First-principles data

Cs₃PdS₂ (#167) / hybrid DFT (HSE06) / calculated VBM–CBM gap: 1.2 eV
bilayer ruthenate Ca₃Ru₂O₇ / PBEsol+U (remark: without LO-TO splitting) / highest optical phonon frequency at Γ: 693 1/cm
Sc₆RhPd₅ (#65) / DFT (r2SCAN) / small-sphere absorption in water over the 400–700 nm range: 30 μm²/μm³ / small-sphere absorption in water over the 700–1350 nm range: 6.6 μm²/μm³
cesium tribromide (#166) / DFT (r2SCAN) / heat of formation: -1.2 eV atom⁻¹; vs lab value: CsBr3 (Pnma): formation enthalpy = -432.6 kJ/mol (298.15 K, National Bureau of Standards evaluation of measurements)
Pt₄Ni₆LiAu (#139) / DFT-PBEsol / mean atomic volume: 13 Å³/atom
BaAg₆Cl₁₂ (#148) / r2SCAN+rVV10 / principal EFG component V_zz at the Ag site: -1.26 ×10²¹ V/m² / η_Q(Ag): 0.44 / principal EFG component V_zz at the Ba site: 10.6 ×10²¹ V/m² / η_Q(Ba): 0.00 / magnitude of e²qQ/h at the Ba site: 60.4 MHz / highest nuclear quadrupole resonance frequency of barium: 30.2 MHz
ZrTiCu₂Ge₄ (#99) / DFT (r2SCAN) / Cu–Ge nearest-neighbor distance: 2.46 Å / nearest-neighbour Ge–Ge distance: 2.64 Å / Ti–Ge nearest-neighbor distance: 2.73 Å / Zr–Ge nearest-neighbor distance: 2.78 Å
ZnPbP₂ (#122) / r2SCAN+rVV10 / mean atomic volume: 24 Å³/atom
Ba₃Pd₇Cu₂ (#166) / DFT (r2SCAN) / Ba-5d N(E_F) per eV per Ba atom: 0.14 / Pd-4d N(E_F) per eV per Pd atom: 0.11 / Cu-3d N(E_F) per eV per Cu atom: 0.039
BaCo(SeO₃)₂ (#62) / r2SCAN+U / distance to the convex hull: 0.0 meV per atom / density ρ: 4.95 g/cm^3
C₂H₈B₂F₆LiNO (#63) / r2SCAN+rVV10 shifted to the HSE06 gap / static index of refraction (electronic only): 1.41 / ε_∞: 2.00 / n(589 nm): 1.42 / optical birefringence (λ → ∞): 0.007 / birefringence value (Δn) at λ = 589 nm: 0.008 / Abbe no.: 110
Pd₅SnSi (#123), neutral vacant Si site, 28-atom cell / SCAN+rVV10 / electronic DOS in a window of about ±0.4 eV centered on the Fermi energy: 0.399 states/eV per atom
LuOsPO (#129) / DFT (r2SCAN) / Lu–O nearest-neighbor distance: 2.22 Å / Os–P nearest-neighbor distance: 2.33 Å
GaAl₂P₃ (#9), substitutional Si on the Ga site, in the growth that favours it most / r2SCAN with HSE06 band edges / E_form (E_F at midgap): -0.02 eV
H-terminated diamond(001) contacted by Zr₂Ni / DFT (r2SCAN) / interface energy: 1.95 J/m2
SrCu2O2 (I41/amd), Pt substituting for Cu, 1 in 12 / DFT (r2SCAN) / substitution energy E_sub: 1.0 eV
Sc₆ZnHg₂Al₃ (#65) / hybrid DFT (HSE06) / mean atomic volume: 20 Å³/atom
P63/mmc Hf(10-11) on C2/c SrGa4O7(110), fit 3 / r2SCAN+rVV10 / minimum atom–atom distance between film and substrate: 2.00 Å / interface dipole Δ: 1.02 eV
Sc₄CoCu₃ (#25) / DFT-PBEsol / heat of formation: -0.3 eV atom⁻¹
Sr4MgAsP7 (Cm) / DFT-PBEsol (remark: doubtful) / average high-frequency dielectric constant: 9.700 / long-wavelength index of refraction (isotropic average): 3.115
NaLiPtF₆ (#163) / DFT (r2SCAN) / energy separation between the two highest valence bands: 0.00 eV
6H-barium ruthenate (#194), substitutional Cu on the Ru site (site 2 of 2), 1 in 6 / DFT-PBEsol / substitution energy E_sub: 0.9 eV
MgSb2O6 (P42/mnm) / DFT (r2SCAN) / conduction-band effective mass: 0.31 m0
La₃TiSb₅ (#193), -1% uniaxial strain along [11-20] / DFT (r2SCAN) (remark: doubtful) / electronic DOS in a window of about ±0.4 eV centered on the Fermi energy: 0.379 states/eV per atom